r2SCAN + SOC gives positive charge carriers (holes) in ordered GeTe0.5S0.5 (P2_1/m) (remark: The undoped crystal's own electrons and holes change the coefficient by 10 μV/K or more up to 10¹⁸ per cm³ at 600 K and up to 10¹⁹ at 900 K, and the second set's often at heavier doping and lower temperature too. Those values hang on the gap, and on giving electrons and holes the same relaxation time. r2SCAN usually makes a gap too narrow. HSE06 gives these bands a gap of 0.83 eV) a Seebeck coefficient (1e+18 cm⁻³ doping, 900 K) of 230 μV K⁻¹, a Seebeck coefficient (1e+19 cm⁻³ doping, 900 K) of 439 μV K⁻¹, a Seebeck coefficient (1e+20 cm⁻³ doping, 900 K) of 295 μV K⁻¹ and a Seebeck coefficient (1e+21 cm⁻³ doping, 900 K) of 121 μV K⁻¹.

r2SCAN + SOC predicts that electrons in the conduction band of calcium carbonate-IIIb has a maximum power factor per unit relaxation time (PF/τ) at 300 K of 9.9 ×10¹⁰ W/(m K² s), a maximum power factor per unit relaxation time (PF/τ) at 600 K of 15 ×10¹⁰ W/(m K² s) and a maximum power factor per unit relaxation time (PF/τ) at 900 K of 16 ×10¹⁰ W/(m K² s).

r2SCAN+rVV10 gives MgCr2Te4 (Fd-3m) an elastic constant C11 of 74.2 GPa, an elastic constant C12 of 45.0 GPa and an elastic constant C44 of 28.9 GPa.

r2SCAN+U gives AlCrTaO6 (P4_2nm) an effective hole mass parallel to the ab plane of 1.9 m_e and a c-axis hole effective mass of 2.7 m_e.

PET-OMat-S (machine-learned potential) predicts that BaSrCdAs2 (Cmc2_1) (under biaxial strain of -3% in the (001) plane) has a wavenumber of the lowest-lying optical phonon at the Brillouin zone centre (negative if imaginary) of 59.18 1/cm.

DFT-r2SCAN predicts that ordered Ba0.75Sr0.25Mg (P4/mmm) (under uniaxial strain of +1.5% in the [001] direction) has an electronic DOS in a window of about ±0.2 eV centered on the Fermi energy of 0.835 states/eV per atom and a tension-positive uniaxial stress of 0.134 GPa.

DFT-r2SCAN gives CsCl-type nickel monoaluminide a minimum site-exchange energy of two unlike atoms of 2.38 eV.

r2SCAN+rVV10 with HSE06 band edges predicts that a fluorine dopant on a sulfur site (FS) in AgInTeS (Cc) (Δμ at the growth limit of lowest defect ΔH_f) has a formation energy (E_F = E_g/2) of 1.16 eV.

r2SCAN+rVV10 gives MgMnIn4Se8 (R3m) a magnesium phonon band centre of 239 1/cm, a manganese phonon band centre of 139 1/cm, an indium phonon band centre of 112 1/cm and a selenium phonon band centre of 140 1/cm.

r2SCAN + SOC gives positive charge carriers (holes) in CuHg2GaSe4 (I-42m) (remark: The undoped crystal's own electrons and holes change the coefficient by 10 μV/K or more up to 10¹⁹ per cm³ at 300 K, up to 10²⁰ at 600 K and up to 10²⁰ at 900 K, and the second set's often at heavier doping and lower temperature too. Those values, of which some even have their sign reversed, hang on the gap, and on giving electrons and holes the same relaxation time. r2SCAN can close a real gap) a Seebeck coefficient (1e+18 cm⁻³ doping, 600 K) of -60 μV K⁻¹, a Seebeck coefficient (1e+19 cm⁻³ doping, 600 K) of -7 μV K⁻¹, a Seebeck coefficient (1e+20 cm⁻³ doping, 600 K) of 219 μV K⁻¹ and a Seebeck coefficient (1e+21 cm⁻³ doping, 600 K) of 127 μV K⁻¹.

DFT-r2SCAN predicts that ordered Ba0.25Sr0.75TiO3 (P4/mmm) has a calculated minimum direct energy gap of 2.454 eV. Experiment gives Ba0.25Sr0.75TiO3 (alloy, Pm-3m) a band gap of 3.4 eV (film, UV-vis spectrophotometry).

r2SCAN+rVV10 gives AuNbS3 (P2_1/m) an elastic constant C11 of 183 GPa, an elastic constant C12 of 28.0 GPa, an elastic constant C13 of 30.2 GPa, an elastic constant C22 of 170 GPa, an elastic constant C23 of 18.7 GPa and an elastic constant C33 of 50.5 GPa.

r2SCAN+rVV10 gives the PrCd (110)/AlSb (110) interface (remark: this method failed a lab check: work of separation) an ideal work of separation (W_sep) of 1.54 J/m^2.

HSEsol predicts that Au8In2SnPbSb4 (Cmmm) has a calculated E_gap of 0.00 eV.

DFT-r2SCAN predicts that grossite monocalcium dialuminate has a pressure derivative of the band gap of 50.6 meV/GPa, a calculated ∂E_g/∂(ln V) of -6.23 eV, a calculated direct-gap volume deformation potential a_V of -6.23 eV and a bulk modulus (K) of 123 GPa. Experimentally, it has a bulk modulus of 123 GPa (single crystal, high-pressure synchrotron single-crystal X-ray diffraction).

DFT-r2SCAN gives MnNiPd2 (P4/mmm) a Fermi-level DOS projected onto Mn 3d orbitals (per eV per Mn atom) of 0.24, a Fermi-level DOS projected onto Ni 3d orbitals (per eV per Ni atom) of 1.00 and a Fermi-level DOS projected onto Pd 4d orbitals (per eV per Pd atom) of 0.34.